Calculated properties

With r2SCAN meta-GGA, we obtain for Hg6Ge2O7 (space group C2/m) a calculated smallest direct gap of 2.15 eV and a calculated SOC-corrected band gap of 1.94 eV.

With r2SCAN meta-GGA, we obtain for LaYCo2Sn2C (space group Cm) an orbital-resolved DOS at E_F for C 2p (eV⁻¹ per C atom) of 0.24.

With r2SCAN meta-GGA, we obtain for Tl2Te3O7 (space group P-1) a modulus of rigidity of 14.7 GPa, a Young's modulus E of 36.5 GPa, a Poisson's ratio ν of 0.24, a D_calc of 6.77 g/cm^3, a hydrostatic bulk modulus of 22.2 GPa and a universal anisotropic index of 1.6.

Calculations on Rb2MoCl2F4 (space group C2/m) with r²SCAN+U yield a mean combined spin moment of each Mo atom and the polarization it induces of 2 μB.

Calculations on La4Ag2In5 (space group P2/m) with r2SCAN meta-GGA yield an average Bader volume per La atom of 24.9 Å^3, an average Bader volume per Ag atom of 25.8 Å^3 and an average Bader volume per In atom of 31.4 Å^3.

Calculations on dilithium tungstate-IV with r2SCAN meta-GGA yield a minimum W–O interatomic distance of 1.79 Å and a minimum Li–O interatomic distance of 1.96 Å.

With Boltzmann equation in r²SCAN, we obtain for NbCoSn half-Heusler a relative coherence contribution to the lattice thermal conductivity at 300 K (BTE, r2SCAN) of 0.53 %, a max-to-min anisotropy ratio of the phonon thermal conductivity at 300 K from r²SCAN BTE calculations of 1.00, a minimum over directions of the lattice thermal conductivity κ_l at 300 K from r2SCAN Boltzmann transport of 22.62 W/m-K, an average frequency-normalised phonon broadening at 300 K at the r2SCAN level of 0.6 % and a mean phonon thermal conductivity at 300 K calculated with the r2SCAN functional of 22.62 W/m-K. In experiments on it, the thermal conductivity is 9.8 W/(m K) (polycrystal, 323 K, less the electrons' part, laser flash).

Calculations on Au at the Ta position in B-ditantalum pentoxide with DD-RSH-CAM yield a (2-/3-) defect level above the top of the valence band of 3.44 eV, a (2-/3-) defect level below the bottom of the conduction band of 2.26 eV, a (3-/4-) defect level above the top of the valence band of 3.98 eV and a (3-/4-) defect level below the bottom of the conduction band of 1.73 eV.

Calculations on CsRb2TaPo4 (space group I-42m) with r²SCAN+rVV10 yield a Rb quadrupolar coupling constant C_Q (absolute value) of 15.9 MHz, a frequency of the uppermost Rb NQR line of 8.01 MHz, a main component V_zz of the EFG tensor at Ta of -0.53 ×10²¹ V/m², a tantalum electric field gradient (EFG) asymmetry parameter of 0.00, a Ta quadrupolar coupling constant C_Q (absolute value) of 40.9 MHz and a frequency of the uppermost Ta NQR line of 8.77 MHz.

Calculations on DyFe3B2 (space group P6/mmm) with PET-OMat-S (machine-learned potential) yield a cell volume per atom of 11 Å³/atom.

With r2SCAN meta-GGA, we obtain for Pd2Pt2Zn (space group Immm) an orbital-resolved DOS at E_F for Pd 4d (eV⁻¹ per Pd atom) of 1.28, an orbital-resolved DOS at E_F for Pt 5d (eV⁻¹ per Pt atom) of 0.92 and an orbital-resolved DOS at E_F for Zn 3d (eV⁻¹ per Zn atom) of 0.011.

Calculations on Ge at the Sb position in Hf2CSb (space group R-3m) (1 in every 7 substituted) with PET-MAD-S 1.6 (machine-learned potential) yield a substitution energy of 0.1 eV.

Calculations on NbSi2(10-10)/SrTiO3(110) with r²SCAN+rVV10 yield a minimum atom–atom distance between film and substrate of 1.70 Å and an interface dipole potential of -0.32 eV.

With DFT-LDA, we obtain for K2BaSrI6 (space group C2/m) an average electron effective mass of 0.76 m_e.

Calculations on n-type carriers in 15R-zinc monosulfide with r²SCAN + spin-orbit coupling yield an absolute Seebeck coefficient S(T = 600 K) at doping level N = 1e+20 cm⁻³ of -60 μV/K.

Calculations on KUS2 (space group R-3m) with r²SCAN+rVV10 yield a 3p-projected electron count per K site in the occupied bands of 6.0, an occupied K 3p band centre relative to E_F of -15.23 eV, a 6d-projected electron count per U site in the occupied bands of 2.1, a 5f-projected electron count per U site in the occupied bands of 3.0, an occupied U 5f band centre relative to E_F of -0.88 eV and a 3p-projected electron count per S site in the occupied bands of 4.7.

Calculations on a freestanding sheet of Zr2Se3Te (space group Cc) (2 layers thick) with rVV10 yield a surface electron affinity of 5.2 eV.

Calculations on SbP3Se9 (space group Cc) with r²SCAN + spin-orbit coupling yield a valence-band spin splitting Δ_v of 31 meV and a magnitude of the conduction-band spin splitting of 64 meV.

With r2SCAN meta-GGA, we obtain for Mg6GaO8 (space group Fm-3m) a calculated VBM–CBM gap of 0.0 eV.

With r2SCAN meta-GGA, we obtain for Ca5N2S2 (space group C2/m) (for T = 600 K) a κ_L along a of 2.1 W/m-K, a b-axis lattice thermal conductivity of 2.4 W/m-K and a c-axis lattice thermal conductivity of 1.9 W/m-K.

Calculations on Zr6NiS2 (space group P-62m) with r2SCAN meta-GGA yield an orbital-resolved DOS at E_F for Zr 4d (eV⁻¹ per Zr atom) of 0.61, an orbital-resolved DOS at E_F for Ni 3d (eV⁻¹ per Ni atom) of 0.47 and an orbital-resolved DOS at E_F for S 3p (eV⁻¹ per S atom) of 0.054.

Calculations on CoV2O6 (cobalt(II) metavanadate) (space group P2_1/c) with HSE06 hybrid DFT yield a calculated VBM–CBM gap of 2.6 eV.

Calculations on Sn3Si7 (space group I-4m2) (uniaxially strained by -1.5% along [110]) with HSE06 hybrid DFT yield a cell volume per atom of 24 Å³/atom.

Calculations on melt-quenched amorphous Sb38Ge23S39 with r²SCAN+rVV10 (remark: a learned potential made the glass) yield a material density of 4.597 g/cm^3, an elastic modulus of 30.324 GPa, a mean coordination number ⟨r⟩ of 2.860, a mean nearest-neighbour bond distance of 2.546 Å and a formation energy per atom (E_form) of -0.084 eV/atom.